First-principles data

[r2SCAN+rVV10] Na(100)/MgSb2O6(100) interface (remark: this method failed a lab check: work of separation): work of separation = 2.08 J/m²
[r2SCAN+rVV10] film of TiN(001) on fluorite-structured CeO2(110): spacing = 1.96 Å
[r2SCAN+rVV10] monoclinic C6H8AgBrN2 (space group P21/c, monoclinic): volume = 10.7 Å³/atom; vs expt.: volume = 11.34 Å³/atom (293 K, diffraction)
[GGA-PBEsol] cubic In1 Mg1 Rh2 (space group Fm-3m, cubic): formation energy = -0.52 eV/atom
[r²SCAN] rhombohedral N7 V3 Zr4 (space group R3m, rhombohedral), N-site S (site 7 of 7), 14.3% S doping (remark: doubtful: the cells may be in different spin or electronic states, so their differences needn't come from the stated change): density of states within about 0.4 eV of the Fermi level = 0.540 states/eV per atom, net spin moment of the cell = 5.502 μB
[r²SCAN] tetragonal Ba1 In2 Mg1 Ru1 (space group P4/mmm, tetragonal): unscreened plasma energy of free electrons = 2.98 eV, lowest plasmon = 11.02 eV, sunlight absorbed by an opaque piece = 59 %, daylight through a 10 nm film = 29 %, width of hyperbolic range = 0.00 eV, mean interband ε2 from 800 to 2500 nm = 4.8
[SevenNet-0 (machine-learned potential)] cubic Gd3 O1 Sc1 (space group Pm-3m, cubic) (remark: not the ground state): lowest optical phonon at the zone centre (negative if imaginary) = -171.9 cm⁻¹
[r2SCAN+rVV10] triclinic C18H18SiSn (space group P-1, triclinic): energy above hull = 226 meV/atom, cohesive energy = 4.92 eV/atom, density = 1.56 g/cm³, formation energy with spin-orbit coupling = 0.057 eV/atom
[r²SCAN] orthorhombic Ni4 Zn3 Zr1 (space group Pmma, orthorhombic): states at the Fermi level per eV per atom of its element (Zr 4d) = 0.52, states at the Fermi level per eV per atom of its element (Ni 3d) = 0.35, states at the Fermi level per eV per atom of its element (Zn 3d) = 0.009
[r²SCAN] CuV(PO4)2 (space group P21/m): shear modulus = 43.9 GPa, Young's modulus = 102 GPa, Poisson ratio = 0.16, density = 3.75 g/cm³, hydrostatic bulk modulus = 47.9 GPa, universal anisotropy index = 1.9
[LDA] monoclinic S3 Se1 Ti2 (space group C2/m, monoclinic): calculated band gap = 0.00 eV
[r²SCAN] orthorhombic Co1 La1 N3 (space group Cmmm, orthorhombic): resistivity times mean free path along worst axis = 101 ×10⁻¹⁶ Ω m²
[r²SCAN] NaSF5 (space group Pnma): mean Bader basin volume (Na) = 8.3 Å³, mean Bader basin volume (S) = 10.9 Å³, mean Bader basin volume (F) = 15.1 Å³
[r²SCAN] tetragonal Dy1 Ga4 Ti2 (space group I4/mmm, tetragonal): states at the Fermi level = 0.51 per eV per atom
[PBEsol, with the gap widened to HSE06's] chalcopyrite ZGP (space group I-42d, tetragonal), carriers: holes: electronic permittivity with the gap widened to HSE06's = 10.4, static permittivity with the gap widened to HSE06's = 12.0
[r²SCAN] AuCu3 on diamond(110): interface energy = 4.49 J/m²